Calculated properties

Compound & Symmetry & System & Method & Remark & net magnetization [Bohr magnetons per atom] & measured \\
\hline
VPd6In & P4/mmm, tetragonal & at 10 GPa & WC & - & 0.0 & - \\
TlCu3S2 & Pbcn, orthorhombic & - & DFT (r2SCAN) & - & 0.0 & - \\
CoFeCrO4 & Imma, orthorhombic & - & r2SCAN+U & - & 0.1 & CoFeCrO4 (spinel, Fd-3m): saturation moment per atom 0.143 μB (4 K) \\
Sr2TaP2 & Cm, monoclinic & - & DFT (r2SCAN) & the magnetic order is undecided & 0.0 & - \\
Sr2SnVO6 & P2_1/c, monoclinic & - & r2SCAN+U & - & 0.1 & - \\
Tl3PaPu3S8 & R-3m, rhombohedral & - & r2SCAN+rVV10 & - & 0.0 & - \\
Zn3(PO4)2 & Cmce, orthorhombic & - & DFT (r2SCAN) & - & 0.0 & - \\
Ti2FeCoSi & Cm, monoclinic & - & DFT (r2SCAN) & - & 0.0 & - \\
YVOSe2 & C2/m, monoclinic & at 2.5 GPa & hybrid DFT (HSE06) & - & 0.4 & - \\
FeAs2O4 & P4_2/mbc, tetragonal & - & r2SCAN+U & - & 0.0 & - \\
galaxite (MnAl2O4) & - & - & AM05 & in its own antiferromagnetic order & 0.0 & - \\
Y2Nb4Al3C3 & C2/c, monoclinic & - & DFT (r2SCAN) & - & 0.1 & - \\
ordered Hg0.5Zn0.5S & R3m, rhombohedral & - & DFT (r2SCAN) & - & 0.0 & - \\
PdHf2O6 & Pnma & - & hybrid DFT (HSE06) & - & 0.0 & - \\
PtGe2 & Pnnm, orthorhombic & - & DFT (r2SCAN) & - & 0.0 & - \\
LuFe2O4 & R-3m, rhombohedral & - & r2SCAN+D3 & D3 may have made this false; in its own antiferromagnetic order & 0.0 & saturation moment per atom 0.4143 μB (charge-ordered layered rhombohedral-derived, magnetisation) \\